Calculated properties

## zircon-type yttrium orthovanadate
DFT-r2SCAN results
single-crystal elastic constant C44: 49.98 GPa
highest zone-center phonon frequency of the computed cell: 914.9 cm^-1
Poisson's ratio (Voigt–Reuss–Hill average): 0.332
longitudinal sound speed in the polycrystalline material: 7.075 km s⁻¹
shear sound speed (polycrystalline): 3.552 km s⁻¹
Debye temperature derived from elastic moduli: 500.0 K
observed: C44 = 48.3 GPa; YVO4 (I41/amd): Poisson's ratio = 0.33 (single crystal, Nd-doped)

## Al₇P₃As₂Sb₂ [R3m, no. 160]
DFT-PBEsol results
single-crystal elastic constant C44: 32.03 GPa
Poisson's ratio (Voigt–Reuss–Hill average): 0.274
Vickers hardness predicted by an empirical model: 5.665 GPa
longitudinal sound speed in the polycrystalline material: 5.934 km s⁻¹
shear sound speed (polycrystalline): 3.313 km s⁻¹
Debye temperature derived from elastic moduli: 383.8 K

## BaMoPO₆ [P312, no. 149]
DFT-PBEsol results
single-crystal elastic constant C44: 35.99 GPa
largest single-site spin moment (m_max): 0.774 μ_B
Poisson's ratio (Voigt–Reuss–Hill average): 0.329
longitudinal sound speed in the polycrystalline material: 5.950 km s⁻¹
shear sound speed (polycrystalline): 3.002 km s⁻¹
Debye temperature derived from elastic moduli: 420.7 K

## platinum(IV) sulfide [P-3m1, no. 164], constrained to the NiS₂ lattice
r²SCAN+D3(BJ) results
single-crystal elastic constant C44: 91.64 GPa
Poisson's ratio (Voigt–Reuss–Hill average): 0.264

## MgNbCu2 [Fm-3m]
DFT-r2SCAN results
remark: doubtful
single-crystal elastic constant C44: 86.83 GPa

## WFe2Ni5 [I4/mmm]
PET-OMat-S (machine-learned potential) results
single-crystal elastic constant C44: 129.5 GPa
Poisson's ratio (Voigt–Reuss–Hill average): 0.305
longitudinal sound speed in the polycrystalline material: 5.463 km s⁻¹
shear sound speed (polycrystalline): 2.892 km s⁻¹
Debye temperature derived from elastic moduli: 424.9 K

## Zr₂CO [R-3m, no. 166]
MACE-MPA-0 (machine-learned potential) results
single-crystal elastic constant C44: 98.41 GPa
Poisson's ratio (Voigt–Reuss–Hill average): 0.303
longitudinal sound speed in the polycrystalline material: 7.226 km s⁻¹
shear sound speed (polycrystalline): 3.838 km s⁻¹
Debye temperature derived from elastic moduli: 547.2 K

## Sr₂Zn₂Sb₂O [P6₃/mmc, no. 194]
PET-OMAD-S (machine-learned potential) results
single-crystal elastic constant C44: 35.03 GPa
Poisson's ratio (Voigt–Reuss–Hill average): 0.262
longitudinal sound speed in the polycrystalline material: 4.055 km s⁻¹
shear sound speed (polycrystalline): 2.304 km s⁻¹
Debye temperature derived from elastic moduli: 266.1 K

## YCu₂As₂ [P-3m1, no. 164]
MACE-MPA-0 (machine-learned potential) results
single-crystal elastic constant C44: 13.31 GPa
Poisson's ratio (Voigt–Reuss–Hill average): 0.358
longitudinal sound speed in the polycrystalline material: 4.466 km s⁻¹
shear sound speed (polycrystalline): 2.101 km s⁻¹
Debye temperature derived from elastic moduli: 264.8 K

## CoCu₂Al₃ [P4/mmm, no. 123]
SevenNet-0 (machine-learned potential) results
remark: doubtful: it relaxed to a cell whose proportions differ from the given one's by over 8%
single-crystal elastic constant C44: 28.89 GPa
Poisson's ratio (Voigt–Reuss–Hill average): 0.405
longitudinal sound speed in the polycrystalline material: 5.154 km s⁻¹
shear sound speed (polycrystalline): 2.058 km s⁻¹
Debye temperature derived from elastic moduli: 296.4 K

## Mo₃Ru₅ [P-6m2, no. 187]
PET-MAD-S 1.6 (machine-learned potential) results
single-crystal elastic constant C44: 52.94 GPa
Poisson's ratio (Voigt–Reuss–Hill average): 0.398
longitudinal sound speed in the polycrystalline material: 5.037 km s⁻¹
shear sound speed (polycrystalline): 2.075 km s⁻¹
Debye temperature derived from elastic moduli: 287.9 K

## Zn2SnSiP4 [I-4]
PET-OMat-S (machine-learned potential) results
single-crystal elastic constant C44: 61.75 GPa
Poisson's ratio (Voigt–Reuss–Hill average): 0.235
longitudinal sound speed in the polycrystalline material: 5.859 km s⁻¹
shear sound speed (polycrystalline): 3.447 km s⁻¹
Debye temperature derived from elastic moduli: 410.9 K

## La₈P₃NS₃ [R-3m, no. 166]
PET-OMat-S (machine-learned potential) results
single-crystal elastic constant C44: 55.09 GPa
Poisson's ratio (Voigt–Reuss–Hill average): 0.239
longitudinal sound speed in the polycrystalline material: 4.865 km s⁻¹
shear sound speed (polycrystalline): 2.848 km s⁻¹
Debye temperature derived from elastic moduli: 312.4 K

## CdOsCl6 [R-3]
SevenNet-0 (machine-learned potential) results
single-crystal elastic constant C44: 9.82 GPa
Poisson's ratio (Voigt–Reuss–Hill average): 0.310
longitudinal sound speed in the polycrystalline material: 2.873 km s⁻¹
shear sound speed (polycrystalline): 1.506 km s⁻¹
Debye temperature derived from elastic moduli: 173.1 K

## HfNb₂V₃N₆ [P312, no. 149]
MACE-MPA-0 (machine-learned potential) results
single-crystal elastic constant C44: 96.59 GPa
Poisson's ratio (Voigt–Reuss–Hill average): 0.328
longitudinal sound speed in the polycrystalline material: 7.196 km s⁻¹
shear sound speed (polycrystalline): 3.645 km s⁻¹
Debye temperature derived from elastic moduli: 559.3 K

## BaAlSiF [P4/nmm, no. 129]
DFT-HSE06 results
single-crystal elastic constant C44: 31.32 GPa
Poisson's ratio (Voigt–Reuss–Hill average): 0.268
longitudinal sound speed in the polycrystalline material: 4.779 km s⁻¹
shear sound speed (polycrystalline): 2.689 km s⁻¹
Debye temperature derived from elastic moduli: 318.9 K

## LuCu₂GaS₄ [I-4, no. 82]
PET-OMat-S (machine-learned potential) results
single-crystal elastic constant C44: 21.96 GPa
Poisson's ratio (Voigt–Reuss–Hill average): 0.383
longitudinal sound speed in the polycrystalline material: 4.381 km s⁻¹
shear sound speed (polycrystalline): 1.905 km s⁻¹
Debye temperature derived from elastic moduli: 232.9 K

## NbRuC [P4/nmm, no. 129]
PET-OMat-S (machine-learned potential) results
single-crystal elastic constant C44: 102.1 GPa
Poisson's ratio (Voigt–Reuss–Hill average): 0.302
longitudinal sound speed in the polycrystalline material: 6.960 km s⁻¹
shear sound speed (polycrystalline): 3.705 km s⁻¹
Debye temperature derived from elastic moduli: 530.9 K

## BaNbAs₂ [R-3m, no. 166]
PET-OMAD-S (machine-learned potential) results
single-crystal elastic constant C44: 66.30 GPa
Poisson's ratio (Voigt–Reuss–Hill average): 0.269
longitudinal sound speed in the polycrystalline material: 4.551 km s⁻¹
shear sound speed (polycrystalline): 2.559 km s⁻¹
Debye temperature derived from elastic moduli: 294.6 K

## Ti₄WRu₃ [P4/mmm, no. 123]
SevenNet-l3i5 (machine-learned potential) results
single-crystal elastic constant C44: 42.33 GPa
Poisson's ratio (Voigt–Reuss–Hill average): 0.390
longitudinal sound speed in the polycrystalline material: 5.576 km s⁻¹
shear sound speed (polycrystalline): 2.366 km s⁻¹
Debye temperature derived from elastic moduli: 322.5 K

## GaAl₂BAs₄ [P3m1, no. 156]
PET-OMAD-S (machine-learned potential) results
single-crystal elastic constant C44: 34.29 GPa
Poisson's ratio (Voigt–Reuss–Hill average): 0.274
Vickers hardness predicted by an empirical model: 6.073 GPa
longitudinal sound speed in the polycrystalline material: 5.423 km s⁻¹
shear sound speed (polycrystalline): 3.025 km s⁻¹
Debye temperature derived from elastic moduli: 366.4 K

## Ga4Al3As3Sb4 [R3m]
PET-OMAD-S (machine-learned potential) results
single-crystal elastic constant C44: 27.37 GPa
Poisson's ratio (Voigt–Reuss–Hill average): 0.266
Vickers hardness predicted by an empirical model: 4.569 GPa
longitudinal sound speed in the polycrystalline material: 4.420 km s⁻¹
shear sound speed (polycrystalline): 2.498 km s⁻¹
Debye temperature derived from elastic moduli: 278.4 K

## Ca4MgTe5 [R-3m]
PET-OMat-S+D3(BJ) (machine-learned potential) results
single-crystal elastic constant C44: 33.91 GPa
Poisson's ratio (Voigt–Reuss–Hill average): 0.245
longitudinal sound speed in the polycrystalline material: 4.122 km s⁻¹
shear sound speed (polycrystalline): 2.396 km s⁻¹
Debye temperature derived from elastic moduli: 254.8 K

## Mg₅SeTe₄ [I-4m2, no. 119]
MACE-MPA-0 (machine-learned potential) results
single-crystal elastic constant C44: 17.74 GPa
Poisson's ratio (Voigt–Reuss–Hill average): 0.348
longitudinal sound speed in the polycrystalline material: 3.938 km s⁻¹
shear sound speed (polycrystalline): 1.900 km s⁻¹
Debye temperature derived from elastic moduli: 198.9 K

## Ba5In [P4/mmm]
PET-OMat-S (machine-learned potential) results
single-crystal elastic constant C44: 8.68 GPa
Poisson's ratio (Voigt–Reuss–Hill average): 0.210
longitudinal sound speed in the polycrystalline material: 2.256 km s⁻¹
shear sound speed (polycrystalline): 1.367 km s⁻¹
Debye temperature derived from elastic moduli: 117.5 K

## Nb₄Au₃ [P6/mmm, no. 191]
PET-OMat-S (machine-learned potential) results
single-crystal elastic constant C44: 48.15 GPa
Poisson's ratio (Voigt–Reuss–Hill average): 0.362
longitudinal sound speed in the polycrystalline material: 4.403 km s⁻¹
shear sound speed (polycrystalline): 2.046 km s⁻¹
Debye temperature derived from elastic moduli: 260.8 K

## BeAg2Br4 [I-42m]
PET-OMAD-S (machine-learned potential) results
single-crystal elastic constant C44: 7.06 GPa
highest zone-center phonon frequency of the computed cell: 478.9 cm^-1
Poisson's ratio (Voigt–Reuss–Hill average): 0.383
longitudinal sound speed in the polycrystalline material: 2.220 km s⁻¹
shear sound speed (polycrystalline): 0.967 km s⁻¹
Debye temperature derived from elastic moduli: 106.8 K

## MoPd8 [I4/mmm]
MEAM (force field) results
single-crystal elastic constant C44: 80.82 GPa
Poisson's ratio (Voigt–Reuss–Hill average): 0.378
longitudinal sound speed in the polycrystalline material: 4.895 km s⁻¹
shear sound speed (polycrystalline): 2.170 km s⁻¹
Debye temperature derived from elastic moduli: 297.4 K

## Ge2Sn4Se5Te [P3m1]
MACE-MPA-0 (machine-learned potential) results
single-crystal elastic constant C44: 13.32 GPa
Poisson's ratio (Voigt–Reuss–Hill average): 0.285
longitudinal sound speed in the polycrystalline material: 2.504 km s⁻¹
shear sound speed (polycrystalline): 1.374 km s⁻¹
Debye temperature derived from elastic moduli: 151.3 K

## HfPd₂Si [P6₃/mmc, no. 194]
PET-MAD-S 1.6 (machine-learned potential) results
single-crystal elastic constant C44: 78.32 GPa
Poisson's ratio (Voigt–Reuss–Hill average): 0.306
longitudinal sound speed in the polycrystalline material: 5.072 km s⁻¹
shear sound speed (polycrystalline): 2.681 km s⁻¹
Debye temperature derived from elastic moduli: 353.2 K

## ScZrN [P-6m2, no. 187]
PET-MAD-S 1.6 (machine-learned potential) results
single-crystal elastic constant C44: 57.45 GPa
Poisson's ratio (Voigt–Reuss–Hill average): 0.227
longitudinal sound speed in the polycrystalline material: 6.618 km s⁻¹
shear sound speed (polycrystalline): 3.933 km s⁻¹
Debye temperature derived from elastic moduli: 516.8 K

## Cu2SnSiP4 [I-4]
PET-OMat-S (machine-learned potential) results
single-crystal elastic constant C44: 31.30 GPa
Poisson's ratio (Voigt–Reuss–Hill average): 0.372